DFT results

With r2SCAN, we obtain for Li7BeB in No. 187 an atomic volume of 17.9 Å³/atom. With PBE, we obtain for zinc-blende SiGe in F-43m an atomic volume of 22.1 Å³/atom. With r2SCAN, we obtain for MgZnO2 in P3m1 (+3% uniaxial strain along [0001]) an atomic volume of 12.0 Å³/atom. With PBE, we obtain for AlB2-type TiB2 in No. 191 (-1% biaxial strain in the (0001) plane) an atomic volume of 8.4 Å³/atom. Experimentally, unstrained TiB2 (P6/mmm) has a volume of 8.59 Å³/atom (diffraction). Calculations on LiAlSe2 in I-42d with r²SCANh yield an atomic volume of 23.2 Å³/atom. Calculations on Pt3P2 in No. 166 with r2SCAN yield an atomic volume of 17.5 Å³/atom. With PBE, we obtain for rock salt SrTe in No. 225 an atomic volume of 38.0 Å³/atom. With PBEsol, we obtain for CuScO2 in R-3m an atomic volume of 10.5 Å³/atom. Experiment gives CuScO2 (P63/mmc) a volume of 12.74 Å³/atom (290 K, diffraction). Calculations on ScSn3Cl9 in No. 148 with r²SCAN+rVV10 yield an atomic volume of 27.6 Å³/atom. With r2SCAN, we obtain for Hf4SiBi2 in No. 140 an atomic volume of 22.4 Å³/atom. With r²SCAN+rVV10, we obtain for Tl2ThCl6 in No. 148 an atomic volume of 30.8 Å³/atom. Calculations on CsKTeBr4 in No. 47 with r2SCAN yield an atomic volume of 41.0 Å³/atom.